As measured, unstrained CdS (P63mc) has a band gap of 2.41 eV.
Q: What does HSE06@PBE give for hexagonal CdS (cadmium sulphide) [P6₃mc] (constrained to the CdSe lattice)?
A: The calculated band gap is 1.77 eV.

Q: What does DFT-HSE06 give for orthorhombic Ge₃As₂S₃ [Pmn2₁]?
A: The calculated band gap is 1.01 eV.

Q: What does r²SCAN+rVV10 give for monoclinic ThZrBr₈ [C2]?
A: The calculated band gap is 2.94 eV.

Q: What does DFT-HSE06 give for RbBaSb [P63/mmc]?
A: The calculated band gap is 0.87 eV.

Q: What does DFT-HSE06 give for tetragonal Th₂AsON [I-4m2]?
A: The calculated band gap is 1.31 eV.

Task: estimate the HSE06+D3 result for rhombohedral Ba₂O(CN₂) [R-3m].
Answer: calculated band gap 4.10 eV

Q: What does r²SCAN+rVV10 give for La2MgSi2I2 [Immm]?
A: The calculated band gap is 0.00 eV.

Task: estimate the DFT-r2SCAN result for a thin film exposing the (10-10) face of Sr₂MgH₆ (thickness t ≈ 9 Å (ordered-cell indices), I substitution at the outermost H sites).
Answer: calculated band gap 2.59 eV

Experiment gives LiNbO3 (R3c) a band gap of 4.0 eV (approximate value).
Task: estimate the SCAN result for ilmenite-type lithium niobate.
Answer: calculated band gap 4.48 eV

Task: estimate the HSE06@PBE result for BaSr2Sn3O9 [P-3m1].
Answer: calculated band gap 2.55 eV

In experiments on HgIn2Se4 (I-4), the band gap is 1.45 eV.
Task: estimate the DFT-HSE06 result for defect chalcopyrite mercury indium selenide.
Answer: calculated band gap 1.46 eV

Task: estimate the r²SCAN+D3 result for orthorhombic XeCl₂ (xenon dichloride) [Ibam].
Answer: calculated band gap 2.75 eV

Q: What does DFT (LDA) give for rhombohedral Au₂Cl₃ [R-3c]?
A: The calculated band gap is 0.00 eV.

Task: estimate the DFT-r2SCAN result for RhTaO4 [Cmmm].
Answer: calculated band gap 0.00 eV

Measurements on ZnS (zincblende, F-43m) at ambient pressure find a band gap of 3.8 eV (direct).
Q: What does PW91 give for zinc-blende ZnS (P = 3 GPa)?
A: The calculated band gap is 2.35 eV.

Q: What does DFT-r2SCAN give for cubic CdPb₃ [Pm-3m]?
A: The calculated band gap is 0.00 eV.